Computed values

r2SCAN predicts that tetragonal Sc5Mg4 in No. 139 has a B0 of 48 GPa. r2SCAN gives delta′-niobium nitride in No. 194 (10 GPa) a B0 of 376 GPa. As measured, NbN (hexagonal epsilon, P63/mmc) at ambient pressure has a bulk modulus of 373 GPa (ceramic, 300 K, ultrasonic measurements). r2SCAN gives tetragonal Hf3Tc2Pd in No. 123 a B0 of 182 GPa. r2SCAN predicts that SbO2(OH) in Fdd2 has a B0 of 100 GPa. MACE-MPA-0 (machine-learned potential) gives monoclinic Sr2MgNbO6 in No. 12 a B0 of 120 GPa. r2SCAN predicts that triclinic MnCu8Zn2 in No. 2 has a B0 of 143 GPa. SevenNet-l3i5 (machine-learned potential) gives monoclinic Ca4As2ClBr in No. 10 a B0 of 37 GPa. r2SCAN gives tetragonal Fe2Co3 in No. 139 a B0 of 202 GPa. r²SCAN+rVV10 gives orthorhombic CsRbSn2I6 in No. 26 a B0 of 15 GPa. PBEsol predicts that pyrite-type nickel disulfide in No. 205 has a B0 of 125 GPa. In experiments on it, the bulk modulus is 109 GPa (vaesite, linear P-V fit to 4 GPa, static compression). r2SCAN predicts that rhombohedral La3Pd7Ag2 in No. 166 has a B0 of 115 GPa. r2SCAN gives orthorhombic YCo3Ga2 in No. 65 a B0 of 122 GPa. r2SCAN gives ScHf3Mo8 in R3m a B0 of 197 GPa. r2SCAN gives orthorhombic Zr4AlN2 in No. 63 a B0 of 168 GPa. r2SCAN gives tetragonal PdCu8 in No. 139 a B0 of 167 GPa. r2SCAN predicts that tetragonal Ba3MnO5 in No. 140 has a B0 of 79 GPa. r2SCAN gives orthorhombic Mn3Co3Ni2 in No. 71 (remark: doubtful) a B0 of 165 GPa. r2SCAN predicts that triclinic BaCu2(AsO4)2 in No. 2 has a B0 of 52 GPa. r2SCAN predicts that rhombohedral Ni4P3S5 in No. 146 has a B0 of 108 GPa. PET-MAD-S 1.6 (machine-learned potential) predicts that orthorhombic ZnSnPAs in No. 24 has a B0 of 62 GPa. r2SCAN predicts that Ti5Re2B6 in Cmmm has a B0 of 254 GPa. r2SCAN gives cubic LaY3O6 in No. 206 a B0 of 143 GPa. r²SCAN+rVV10 predicts that triclinic Cu2ZnSiTe2Se2 in No. 1 has a B0 of 66 GPa. r2SCAN predicts that hexagonal Mg2Zn3Sn in No. 194 has a B0 of 56 GPa. r2SCAN gives orthorhombic CrPd4Pt3 in No. 71 a B0 of 208 GPa. r2SCAN predicts that tetragonal Zr2TaFe in No. 99 has a B0 of 115 GPa. PBEsol predicts that rhombohedral ScGe2Te2 in No. 166 has a B0 of 35 GPa. SevenNet-0 (machine-learned potential) predicts that orthorhombic VCrW6 in No. 47 (periodic 1/1 multilayer) has a B0 of 291 GPa. r²SCAN+rVV10 gives tetragonal Sr5As3F in No. 140 a B0 of 43 GPa. r²SCAN+rVV10 gives chalcopyrite copper gallium sulfide a B0 of 89 GPa. In experiments on it, the bulk modulus is 94 GPa (chalcopyrite). r²SCAN+rVV10 predicts that tetragonal SrCoP in No. 129 has a B0 of 43 GPa. r2SCAN gives Mn3Si in Pmmn a B0 of 113 GPa.